Simulation summary

Formula & Symmetry & System & Theory & Remark & Computed band gap [eV] & expt. \\
\hline
orthorhombic SnZn2AuSr & Imm2 & - & r²SCAN+rVV10+SOC & - & 0.0 & - \\
tetragonal MoPb31Se32 & I4/mmm & - & HSE06 hybrid DFT & - & 0.0 & - \\
trigonal Mo2FeFrO8 & P-3 & - & r²SCAN+U & - & 3.0 & - \\
monoclinic niobium dioxide & P21/c & - & HSE06 hybrid DFT & - & 0.8 & NbO2 (I41/a): band gap = 0.88 eV \\
tetragonal Ga2AgAsSe2 & I-4m2 & (1 0 0) surface plane, film thickness 4.0 Å & HSE12 & - & 1.2 & - \\
Zr3Al3Si2 & P-62m & - & r2SCAN meta-GGA & - & 0.0 & - \\
B-phase vanadium dioxide & - & - & HSE06 hybrid DFT & - & 0.8 & band gap = 0.6 eV (give or take 0.1, in a phase that strain holds, at an unstated temperature, by infrared spectroscopy and ellipsometry, on a twinned crystal) \\
FeNi2Ag & R-3m & - & HSE06 hybrid DFT & - & 0.0 & - \\
GdCoGe3 & Cmmm & - & HSE06 hybrid DFT & - & 0.0 & - \\
monoclinic AuAsP2O8 & C2/m & - & HSE06 hybrid DFT & - & 3.0 & - \\
rhombohedral MnRaF6 & R-3m & - & HSE06 hybrid DFT & - & 5.4 & - \\
monoclinic CeTlNaS3 & P21/m & - & HSE06 hybrid DFT & - & 1.4 & - \\
Cs2ZnRu(CN)6 & Fm-3m & - & HSE06 hybrid DFT & - & 5.8 & - \\
tetragonal palladium(II) sulfide & - & - & HSE06 hybrid DFT & - & 0.9 & band gap = 1.6 eV \\
orthorhombic InAuNi & Imma & - & WC & - & 0.0 & - \\
orthorhombic MnCaOSe & Cmc21 & - & HSE06 hybrid DFT & - & 3.2 & - \\
trigonal WNaKCl6 & P-31c & - & HSE06 hybrid DFT & - & 1.3 & - \\
orthorhombic AuLaO3 & Pbcm & - & HSE06 hybrid DFT & - & 3.5 & - \\
rhombohedral In2Au & R-3m & - & HSE06 hybrid DFT & - & 0.0 & In2Au (Fm-3m): band gap = 0 eV (a metal, no gap) \\
baghdadite (ZrCa3Si2O9) & - & - & revPBE & - & 4.6 & - \\
Mn2Cl2BrI & R3m & +0.5% uniaxial strain along [0001] & GW (G0W0@r²SCAN) & - & 3.9 & - \\
chalcopyrite copper indium diselenide & - & - & HSE06 hybrid DFT & - & 0.8 & band gap = 1.01 eV (tetragonal, direct) \\
tetragonal MnKSb & P4/nmm & - & r²SCAN+rVV10 & - & 1.2 & - \\
monoclinic ErDy2SmN4 & P2/m & - & HSE06 hybrid DFT & 4f levels left out & 0.8 & - \\